HISS predicts that MnCoGe in P6<sub>3</sub>/mmc (uniaxial strain ε = -0.75% along [11-20]) has a net magnetization of 1.5 Bohr magnetons per atom. Experimentally, MnCoGe (hexagonal Ni2In-type, P63/mmc) has a saturation moment per atom of 0.9267 μB (literature measurement). r²SCAN gives ErTlSe<sub>2</sub> in R-3m a volume per atom of 29 Å3/atom.